Simulation summary

r2SCAN run on HfTi2V6Mn3 in Immm finished: a = 4.207 Å, b lattice parameter = 8.710 Å, lattice parameter c = 8.912 Å, density = 7.574 g/cm^3, nearest-neighbor distance averaged over all atoms = 2.501 Å, d_min(Ti–first shell) = 2.559 Å
r2SCAN run on CaPdSi in P2_1/c, point defect Co_{Pd}, sublattice concentration 1/8 finished: a = 5.928 Å, b lattice parameter = 5.800 Å, lattice parameter c = 7.670 Å, average of the 3 shortest interatomic distances from the doping site = 2.241 Å, relative variation of the volume per atom = -0.171 %
revTPSS run on A15 Nb3Ir finished: a = 5.123 Å [measured: a = 5.136 Å (Cr3Si type (A15))]
r2SCAN run on Fr2ZnF5 in P4/mmm, +2% uniaxial strain along [110] finished: a = 6.629 Å, lattice parameter c = 4.163 Å, density = 5.506 g/cm^3, nearest-neighbor distance averaged over all atoms = 2.232 Å, d_min(Fr–first shell) = 3.148 Å, maximum first-shell bond length around francium = 3.315 Å
r2SCAN run on LaAgMo2O8 in I-4, at 15 GPa finished: a = 5.182 Å, lattice parameter c = 10.88 Å, density = 6.442 g/cm^3, nearest-neighbor distance averaged over all atoms = 1.872 Å, d_min(Ag–first shell) = 2.375 Å, maximum first-shell bond length around silver = 2.429 Å
r2SCAN run on L12 NbRu3, point defect Si_{Nb}, doped with 12.5% silicon finished: a = 3.859 Å, average of the 12 shortest interatomic distances from the doping site = 2.665 Å, relative variation of the volume per atom = -1.042 %
r2SCAN run on wurtzite-derived zinc titanium nitride finished: a = 5.653 Å, b lattice parameter = 6.525 Å, lattice parameter c = 5.188 Å
r2SCAN+D3 run on CuP2 in P21/c finished: a = 5.738 Å, b lattice parameter = 4.758 Å, lattice parameter c = 7.453 Å, unit cell parameter beta = 112.69 ° [measured: a = 5.8, b = 4.806, c = 7.526 Å (X-ray diffraction, on the paper's own axes)]
PBEsol run on Ti3RuZn2 in P4/mmm finished: a = 3.079 Å, lattice parameter c = 9.261 Å, density = 7.100 g/cm^3, nearest-neighbor distance averaged over all atoms = 2.660 Å, mean Zn–neighbor distance (8 nearest neighbors) = 2.686 Å
r2SCAN run on alpha-iron disilicide, under uniaxial strain of -2% in the [001] direction finished: a = 2.692 Å, lattice parameter c = 5.006 Å, density = 5.126 g/cm^3, nearest-neighbor distance averaged over all atoms = 2.310 Å, d_min(Fe–first shell) = 2.336 Å, maximum first-shell bond length around iron = 2.336 Å [measured: unstrained FeSi2 (ferdisilicite (tetragonal), P4/mmm): density 4.99 g/cm³; unstrained FeSi2 (α, P4/mmm): a = 2.694 Å]
r2SCAN run on K2InBiCl6 in R3 finished: a = 7.711 Å, lattice parameter c = 19.82 Å, density = 2.999 g/cm^3, nearest-neighbor distance averaged over all atoms = 2.846 Å, d_min(In–first shell) = 3.067 Å, maximum first-shell bond length around indium = 3.176 Å
HSE06 run on B4BiAsSb2 in Amm2 finished: a = 3.659 Å, b lattice parameter = 7.328 Å, lattice parameter c = 10.35 Å, density = 6.830 g/cm^3, nearest-neighbor distance averaged over all atoms = 2.176 Å, d_min(As–first shell) = 2.114 Å
vdW-DF-cx run on spinel zinc cobaltite finished: a = 8.063 Å [measured: a = 8.047 Å (spinel)]
r2SCAN run on B27-titanium monoboride, point defect O_{B}, sublattice concentration 1/16 finished: a = 6.058 Å, b lattice parameter = 3.057 Å, lattice parameter c = 4.600 Å, average of the 2 shortest interatomic distances from the doping site = 2.011 Å, relative variation of the volume per atom = 0.490 %
r2SCAN run on 27R-carborundum in R3m, under uniaxial strain of -1% in the [0001] direction finished: a = 3.081 Å, lattice parameter c = 67.32 Å, density = 3.249 g/cm^3, nearest-neighbor distance averaged over all atoms = 1.878 Å, d_min(Si–first shell) = 1.875 Å, maximum first-shell bond length around silicon = 1.884 Å [measured: unstrained SiC (27R, R3m): a = 3.08, c = 68 Å, density 3.21 g/cm³]
r2SCAN run on Ba3NiO4 in R-3c, point defect K_{Ba}, sublattice concentration 1/12 finished: a = 7.834 Å, lattice parameter c = 16.64 Å, average of the 7 shortest interatomic distances from the doping site = 2.906 Å, relative variation of the volume per atom = 0.005 %
PBE0 run on CsCl-type PdAl finished: a = 3.052 Å [measured: a = 3.053 Å (B2, high-temperature phase, 560-700 C)]
r2SCAN+D3(BJ) run on 1T-PtSe2 in P-3m1, -0.5% uniaxial strain along [11-20] finished: a = 3.732 Å, lattice parameter c = 5.230 Å, density = 9.325 g/cm^3, nearest-neighbor distance averaged over all atoms = 2.511 Å, d_min(Se–first shell) = 2.511 Å, maximum first-shell bond length around selenium = 2.515 Å [measured: unstrained PtSe2 (1T bulk, P-3m1): a = 3.727 Å; unstrained PtSe2 (P-3m1): density 9.53 g/cm³]
r2SCAN run on Cs2LiBi in Cmcm, point defect Te_{Bi}, sublattice concentration 1/8 finished: a = 11.88 Å, b lattice parameter = 9.035 Å, lattice parameter c = 6.835 Å, average of the 2 shortest interatomic distances from the doping site = 2.723 Å, relative variation of the volume per atom = -0.520 %
r2SCAN run on Zr6B3N2 in C2/m finished: a = 5.872 Å, b lattice parameter = 10.15 Å, lattice parameter c = 5.816 Å, density = 6.184 g/cm^3, nearest-neighbor distance averaged over all atoms = 2.326 Å, lattice angle β of the conventional cell = 109.6 °
r2SCAN run on TiTaW14 in Cmmm finished: a = 6.336 Å, b lattice parameter = 8.991 Å, lattice parameter c = 8.972 Å
r2SCAN run on Ir2ZnAl in P4/mmm finished: a = 2.991 Å, lattice parameter c = 6.010 Å, density = 14.73 g/cm^3, nearest-neighbor distance averaged over all atoms = 2.586 Å
r2SCAN run on Pb3MgSe4 in R-3m, under uniaxial strain of +0.75% in the [1-100] direction finished: a = 4.253 Å, lattice parameter c = 42.00 Å, density = 7.319 g/cm^3, nearest-neighbor distance averaged over all atoms = 2.971 Å, d_min(Pb–first shell) = 3.056 Å, maximum first-shell bond length around lead = 3.098 Å
r2SCAN run on ordered InP0.5As0.5 in P-4m2 finished: a = 4.247 Å, lattice parameter c = 6.006 Å, density = 5.143 g/cm^3, nearest-neighbor distance averaged over all atoms = 2.587 Å
r2SCAN run on rock-salt baria in Fm-3m finished: a = 5.542 Å, density = 5.982 g/cm^3, nearest-neighbor distance averaged over all atoms = 2.771 Å, mean Ba–neighbor distance (6 nearest neighbors) = 2.771 Å [measured: a = 5.534 Å (cubic), density 5.992 g/cm³ (cubic, single crystal, 298 K)]
HSE06 run on half-Heusler TiNiGe in F-43m finished: a = 5.604 Å, density = 6.763 g/cm^3, nearest-neighbor distance averaged over all atoms = 2.427 Å, d_min(Ni–first shell) = 2.427 Å, maximum first-shell bond length around nickel = 2.427 Å [measured: TiNiGe (NiTiSi type, Pnma): density 7.11 g/cm³ (293 K, X-ray density, X-ray diffraction)]
r2SCAN run on Ag3TiF7 in R3m finished: a = 7.196 Å, lattice parameter c = 9.717 Å, density = 5.767 g/cm^3, nearest-neighbor distance averaged over all atoms = 2.062 Å
r2SCAN run on Sr2Pt4Ga3Al in P-4m2, -1% uniaxial strain along [001] finished: a = 4.261 Å, lattice parameter c = 10.77 Å, density = 10.12 g/cm^3, nearest-neighbor distance averaged over all atoms = 2.692 Å, d_min(Al–first shell) = 2.548 Å, maximum first-shell bond length around aluminum = 2.548 Å
PBEsol run on VPd3 in Pm-3m, spins parallel finished: a = 3.837 Å, density = 10.88 g/cm^3, nearest-neighbor distance averaged over all atoms = 2.713 Å
PBE+D3 run on tetragonal BaTiO3 in P4mm finished: a = 3.973 Å, lattice parameter c = 4.094 Å [measured: a = 3.98, c = 4.018 Å (tetragonal)]
r2SCAN+D3(BJ) run on NbW3S6Te2 in P3m1, Cl substituting for S (site 2 of 6), 1 in 18 finished: a = 3.291 Å, lattice parameter c = 25.21 Å, average of the 3 shortest interatomic distances from the doping site = 2.511 Å, relative variation of the volume per atom = -0.889 %
r2SCAN run on half-Heusler HfIrSb finished: a = 6.300 Å, density = 13.08 g/cm^3, nearest-neighbor distance averaged over all atoms = 2.728 Å, mean Sb–neighbor distance (4 nearest neighbors) = 2.728 Å